r²SCAN run on La₃Ni₂Ga₇ (space group R3̄m, rhombohedral) finished: cell volume per atom = 19.0 Å³/atom
EAM (force field) run on Pd₄Ag₅ (space group C2/m, monoclinic) finished: cell volume per atom = 15.8 Å³/atom
r2SCAN+rVV10 run on C₈H₅NiS₃Se₂ (space group P2₁, monoclinic) finished: cell volume per atom = 14.4 Å³/atom [experimental value: volume = 14.97 Å³/atom (293 K, diffraction)]
r²SCAN run on FrHg (space group Cmcm, orthorhombic) finished: cell volume per atom = 51.5 Å³/atom
HSEsol run on Zn₂AlPN₄ (space group I4̄, tetragonal) finished: cell volume per atom = 10.2 Å³/atom
r²SCAN run on Zr₂NiIr (space group Pmn2₁, orthorhombic) finished: cell volume per atom = 17.6 Å³/atom
HSE run on Ba2FeZnN (space group P4/mmm) (remark: not the ground state; doubtful) finished: cell volume per atom = 23.6 Å³/atom
r²SCAN run on Rh₃AgGa₂ (space group P4/mmm, tetragonal) finished: cell volume per atom = 14.2 Å³/atom
vdW-DF-cx run on In₇Te (space group Fm3̄m, cubic) finished: cell volume per atom = 27.1 Å³/atom
GGA-PBEsol run on BaCaFe (space group P2₁/m, monoclinic) finished: cell volume per atom = 33.7 Å³/atom
HSEsol run on beta-FeB (space group Pnma, orthorhombic) finished: cell volume per atom = 8.5 Å³/atom [experimental value: volume = 8.23 Å³/atom (300 K, diffraction)]
r²SCAN run on TiW₃N₆ (space group P6₃/mcm, hexagonal) finished: cell volume per atom = 11.1 Å³/atom
r²SCAN run on YNi₂In₅ (space group Immm, orthorhombic) finished: cell volume per atom = 20.7 Å³/atom
r2SCAN+rVV10 run on BiHfS3Cl (space group Pnma) finished: cell volume per atom = 24.5 Å³/atom
CHGNet 0.3.0 (machine-learned potential) run on In₃AlP₃As (space group Amm2, orthorhombic), +2.4% biaxial strain parallel to (010) finished: cell volume per atom = 25.9 Å³/atom
r2SCAN+rVV10 run on GaAlS₃ (space group P321, trigonal) finished: cell volume per atom = 20.5 Å³/atom
GGA-PBEsol run on BaPdGeSi₂ (space group I4mm, tetragonal) finished: cell volume per atom = 19.9 Å³/atom
PET-OMat-S (machine-learned potential) run on PtPdSi₂ (space group Fm3̄m, cubic) finished: cell volume per atom = 14.4 Å³/atom
HSE run on Nb₂VAu₉ (space group P3̄m1, trigonal) finished: cell volume per atom = 17.9 Å³/atom
mBEEF run on TiCo₄Ir (space group F4̄3m, cubic) (remark: doubtful) finished: cell volume per atom = 11.9 Å³/atom
r²SCAN run on Sr3Sc2Ag2O5Se2 (space group I4/mmm) finished: cell volume per atom = 17.1 Å³/atom
r2SCAN+rVV10 run on AsSeCl (space group P3m1, trigonal) finished: cell volume per atom = 23.9 Å³/atom
r²SCAN run on Mg₆Zn₆In (space group Immm, orthorhombic) finished: cell volume per atom = 18.5 Å³/atom
r²SCAN run on Ti3Rh12Sn (space group P4/mmm) finished: cell volume per atom = 14.2 Å³/atom